ordered Hf₀.₅Ti₀.₅Si (P4/mmm) | DFT-LDA | ΔH_f -0.5 eV atom⁻¹
Zr6Cu16Al7 (Fm-3m) | r2SCAN meta-GGA | crystallographic density D_x 6.97 g/cm^3 | E_compound − E_competing phases -35 meV/atom | E_coh 4.58 eV atom⁻¹ | density of states at the Fermi level 0.39 per eV per atom
ordered AuIn₀.₅Al₀.₅Se₂ (I222) | r²SCAN+rVV10 | ΔH_f -0.5 eV atom⁻¹
RbAgCrO₄ (P3m1) | HSE06 hybrid DFT | calculated band-gap energy 3.3 eV
600 °C-grown SnSe + 40% SnS alloy (anion share 0.9, Na dopant at 10^20.3 atoms/cm³) | HSE (33% exact exchange) defect energies in mass action | log₁₀ of the valence-band hole concentration in cm⁻³ 20.29 | log₁₀ solid solubility (cm⁻³) 19.95 | chemical-potential supersaturation 0.148 eV
MgMnPt (Pnma) | r2SCAN meta-GGA | maximum local magnetic moment 4.07 μB | magnetization 0.00 T | magnitude of the spin polarisation P at the Fermi energy 0.0 % | FM stabilisation energy against the most favourable competing order -75.8 meV per magnetic atom
LiF (Fm3̄m) | GGA-PBE | bulk modulus K 67 GPa; vs experiment: bulk modulus = 67.1 GPa (NaCl structure, 298 K, adiabatic)
LiGe (I4₁/amd) | r2SCAN meta-GGA | crystallographic density D_x 4.21 g/cm^3 | E_compound − E_competing phases 34 meV/atom | E_coh 3.00 eV atom⁻¹ | density of states at the Fermi level 0.20 per eV per atom; vs experiment: LiGe (I41/a): density = 3.75 g/cm³
wurtzite InN (P63mc), at 1.5 GPa | GGA-PBEsol | Hill shear modulus 53.39 GPa | polycrystalline Young's modulus (Hill) 142.3 GPa | c11 220.3 GPa | c12 113.9 GPa | c13 95.19 GPa | c33 228.3 GPa; vs experiment: InN (P63mc): C11 = 225 GPa (film, grazing-incidence inelastic x-ray scattering), C13 = 108 GPa (film, grazing-incidence inelastic x-ray scattering), C33 = 265 GPa (film, grazing-incidence inelastic x-ray scattering); InN (wurtzite, P63mc) at ambient pressure: C12 = 104 GPa (300 K)
Li₂PbCl₄ (I4/mmm) | r²SCAN+rVV10 | crystallographic density D_x 3.66 g/cm^3 | E_coh 3.37 eV atom⁻¹
CaNbVO₆ (P1) | GGA-PBEsol | ε_∞ 4.74 | lowest optical phonon frequency ω_opt(Γ) 132 cm^-1 | top of the phonon spectrum at Γ with the LO–TO correction applied 927 cm^-1 | total hyperbolic bandwidth 653 cm^-1
KCuTe (P6₃/mmc), temperature: 600, doping: 20 | a constant relaxation time in r²SCAN with spin-orbit coupling | Seebeck coefficient at 600 K and an electron concentration of 10²⁰ cm⁻³ in the constant relaxation time approximation -115 uV/K | Seebeck coefficient at 600 K and a hole concentration of 10²⁰ cm⁻³ in the constant relaxation time approximation 158 uV/K
ordered NaI₀.₅Br₀.₅ (P4/mmm) | GGA-PBEsol | transverse wave speed c_T in a polycrystalline solid 1.699 km s⁻¹ | Debye temperature from elastic constants 181.6 K
CdI2-type TiBr₂ (P3̄m1) | rev-vdW-DF2 | maximum local magnetic moment 1.27 μB | magnetization 0.00 T | magnitude of the spin polarisation P at the Fermi energy 0.0 % | FM stabilisation energy against the most favourable competing order -73 meV per magnetic atom
Au₂S (Pn3̄m), (001) in-plane biaxial strain of +2%, no out-of-plane cell relaxation | PW91 | calculated band-gap energy 1.6 eV
NaCu₂S₂ (P3̄m1) | r²SCAN+rVV10, from the Fermi surface | average plasma frequency ω_p 2.85 eV